- CsZn4BiAs2 (P4/mmm, tetragonal), at 2 GPa: HISS+SOC volume 24.1 Å³/atom
- Zr10Te11 (P3m1, trigonal), no spin: r²SCAN volume 25.3 Å³/atom
- RbY3F10 (P6_3mc, hexagonal): r²SCAN volume 13.9 Å³/atom; vs measured: volume = 13.91 Å³/atom (293 K, diffraction)
- La2IrPtZn4 (Amm2): r²SCAN volume 20.0 Å³/atom
- FrW2O6 (I4_1/amd, tetragonal): r2SCAN+U volume 15.4 Å³/atom
- CrV3Sb2(PO4)6 (P1, triclinic): r2SCAN+U volume 13.0 Å³/atom
- Sn2Pt2S3Se5 (Pm, monoclinic): rVV10 volume 23.6 Å³/atom
- PX-phase PbTiO3 (I4/m), at 5 GPa: GGA-PBEsol volume 13.5 Å³/atom; vs measured: PbTiO3 (I4/m) at ambient pressure: volume = 14.65 Å³/atom (293 K, diffraction)
- HgCrF6 (R-3): PET-OMat-S (machine-learned potential) volume 15.5 Å³/atom; vs measured: volume = 13.54 Å³/atom (diffraction)
- TaNb2Au (Cmmm, orthorhombic): r²SCAN volume 17.7 Å³/atom
- NaAcPb2S4 (I4/mmm): GGA-PBEsol volume 25.9 Å³/atom
- 1T-niobium(IV) sulfide (P-3m1, trigonal): r2SCAN+D3(BJ) volume 19.3 Å³/atom